Simulation summary

Q: What does DFT (r2SCAN) give for Ba2NiReO6 [Fm-3m]?
A: The magnetisation is 0.27 T.
In the lab, it shows a saturation moment per atom of 0.1 μB.

Task: estimate the r2SCAN0 result for MgCd3O4 [Cmmm] (Imma-ordered) (remark: doubtful: it includes the strain energy of another functional's geometry).
Answer: energy relative to the Cmmm order 0.013 meV/atom

Q: What does r2SCAN+rVV10 give for Rb5KTe3 [C2/c]?
A: The field gradient Vzz (K) is -0.087 ×10²¹ V/m², the field gradient's asymmetry (K) is 0.04, the quadrupole coupling size (K) is 0.126 MHz and the highest NQR line (K) is 0.063 MHz.

Task: estimate the DFT-PBEsol result for InNbF6 [Fm-3m].
Answer: elastic constant C44 0.51 GPa and Poisson's ratio (Hill average) 0.401